r²SCAN predicts that Sr2CuF6 (Pba2, #32) has a ΔEf of -3.41 eV per atom. r²SCAN+rVV10 with HSE06 band edges predicts that C replacing As in CuGa2AsTe2 (I-4m2, #119) (under the most favorable growth conditions for the defect) has a formation energy (EF = Eg/2) of 1.86 eV. r²SCAN with HSE06 band edges gives a Si-site vacancy in LiSi2N3 (Cmc21, #36) a PL FWHM (300 K, electron capture, initial charge -3) of 0.66 eV. r²SCAN+rVV10 with HSE06 band edges gives the H interstitial in BaAg2SnSe4 (I222, #23) a charge-state transition level (0/-) referenced to the VBM of 0.03 eV and a charge-state transition level (0/-) under the CBM of 0.83 eV. r²SCAN gives FeGeO3 (Pmma) (on the lattice of CuGeO3) a DOS within ~0.2 eV of EF of 0.114 states/eV per atom, a near-EF spin polarization of -89.37 % and a largest local magnetic moment (spin contribution) of 3.508 μ_B. HSE06 gives the Ba 3d5/2 core level of BaY2O4 (Pnma, #62) an electron binding energy with the valence band edge Ev taken as zero of 773.08 eV. r²SCAN gives LaNi2SbN (Cmcm, #63) an elastic stiffness constant C11 of 188 GPa, an elastic stiffness constant C12 of 86.6 GPa, an elastic stiffness constant C13 of 111 GPa, an elastic stiffness constant C22 of 188 GPa, an elastic stiffness constant C23 of 82.7 GPa and an elastic stiffness constant C33 of 208 GPa. r²SCAN predicts that CaPd4 (I4/m) has a 450 nm reflectance of 52 %, a 550 nm reflectance of 54 %, a 633 nm reflectance of 55 % and a 650 nm reflectance of 56 %. r²SCAN with HSE06 band edges gives O on N's site in Li3BN2 (P21/c) (site 4e at 0.49 0.2 0.13, in the growth that favours it most) a formation energy (EF = Eg/2) of 0.80 eV. r²SCAN+U gives Li4CoHfO6 (C2, #5) a ΔEf of -2.34 eV per atom. r²SCAN, from the Fermi surface gives LiAu2Sn (Fm-3m) an average Drude plasma frequency of 7.01 eV. rev-vdW-DF2 predicts that Sc4PdAg3 (P4/mmm, #123) (remark: doubtful: it includes the strain energy of another functional's geometry) has a ΔEf of -0.45 eV per atom. vdW-DF2 gives LiSrBO3 (P21/c) a ΔEf of -2.96 eV per atom. r²SCAN predicts that BaIr2Zn2B (P4/mmm, #123) has a small-sphere absorption in water over the 400–700 nm range of 12 μm²/μm³ and a small-sphere absorption in water over the 700–1350 nm range of 5.7 μm²/μm³. SevenNet-0 (machine-learned potential) predicts that SrMgO2 (P3121) has a min. optical phonon freq. at Γ (imag. as negative) of 55.36 cm^-1. Boltzmann equation in r²SCAN+rVV10 gives Sb2Se3 (P21/c) an off-diagonal share of the lattice thermal conductivity at room temperature from r2SCAN Boltzmann transport of 8.29 %, a ratio of the largest to the smallest principal lattice thermal conductivity at room temperature in r2SCAN with van der Waals interactions of 2.92, a r2SCAN BTE phonon thermal conductivity κph in the direction of poorest heat conduction at room temperature of 0.60 W/m·K, a mean fractional phonon linewidth ⟨Γ/ω⟩ at room temperature from vdW-corrected r²SCAN of 1.9 % and a lattice thermal conductivity (κxx + κyy + κzz)/3 at room temperature (r2SCAN, BTE) of 1.21 W/m·K. Experiment gives Sb2Se3 (Pnma) a thermal conductivity of 1 W/(m K) (300 K). r²SCAN predicts that RhSbTe (P213) has a ⟨V_Bader⟩(Rh) of 18.7 Å³, a ⟨V_Bader⟩(Sb) of 22.7 Å³ and a ⟨V_Bader⟩(Te) of 25.6 Å³. r²SCAN+D3(BJ) predicts that Zn3HgS2Se2 (C2, #5) has a calculated Eg of 1.43 eV. r²SCAN gives FeNi4Pt4 (I4/mmm) a total magnetic moment per atom of 0.90 Bohr magnetons per atom. PET-MAD-S 1.6+D3(BJ) (machine-learned potential) gives Li2AgBiCl6 (R3, #146) a min. optical phonon freq. at Γ (imag. as negative) of 59.21 cm^-1. r²SCAN predicts that Ag6InGa2 (P-1, #2) has a small-sphere absorption in water over the 400–700 nm range of 13 μm²/μm³ and a small-sphere absorption in water over the 700–1350 nm range of 2.9 μm²/μm³. r²SCAN gives NH4CsBr2 (I41/amd, #141) an ab-plane hole mass of 1.7 mₑ and a hole effective mass along the c axis of 42 mₑ. r²SCAN+rVV10 predicts that ZrTe5(010) grown on Sr2PdO3(001) (remark: this method failed a lab check: work of separation) has an ideal work of separation of 0.33 J/m². r²SCAN shifted to the HSE06 gap gives CsAgPbF6 (P312, #149) a direct absorption onset at α = 1 μm⁻¹ of 3.30 eV, a calculated absorption onset energy minus bandgap of 0.20 eV, a direct absorption onset at α = 10 μm⁻¹ of 6.40 eV, an absorption coefficient at 589 nm from direct transitions of 0.00 per μm and an ideal solar cell efficiency η (thickness L = 0.5 μm, direct absorption) of 2.3 %. r²SCAN+rVV10 predicts that SrAgP(10-10) grown on SiGe(110) has an ideal work of separation of 1.23 J/m², a shortest interatomic distance across the interface of 2.25 Å and an interface dipole potential of -1.44 eV. r²SCAN gives InGa3O6 (Cm, #8) a density of 5.97 g/cc, an energy above the convex hull of competing phases of 96 meV atom⁻¹ and a cohesion energy of 4.73 eV per atom. GGA-PBEsol predicts that a neutral Ge-site vacancy in A15 V3Ge (in the vanadium-rich limit, using a cell of 32 atoms) has a formation enthalpy of 3.44 eV. r²SCAN+U predicts that Tl2MgVCl6 (P21/c, #14) has an average partial charge on thallium by Bader partitioning of 0.79 e, an average partial charge on magnesium by Bader partitioning of 1.75 e, an average partial charge on vanadium by Bader partitioning of 1.47 e and an average partial charge on chlorine by Bader partitioning of -0.80 e. HSE06 predicts that the (10-1) face of Ca2ZnAsN (P21/m, #11) (outermost layer As, subsurface CaZn, from the bulk band edges) has a surface electron affinity χ of 2.30 eV. r²SCAN gives LaAg16Ga8Al7Se32 (P-4, #81) a ΔEf of -0.67 eV per atom. SevenNet-0 (machine-learned potential) gives FeP4 (C2221) an atomic volume of 14.2 Å^3/atom. Measurements on it find a volume of 14.13 Å³/atom (diffraction). r²SCAN predicts that SrSnN (P4/nmm) has a ⟨V_Bader⟩(Sr) of 18.4 Å³, a ⟨V_Bader⟩(Sn) of 25.1 Å³ and a ⟨V_Bader⟩(N) of 20.1 Å³.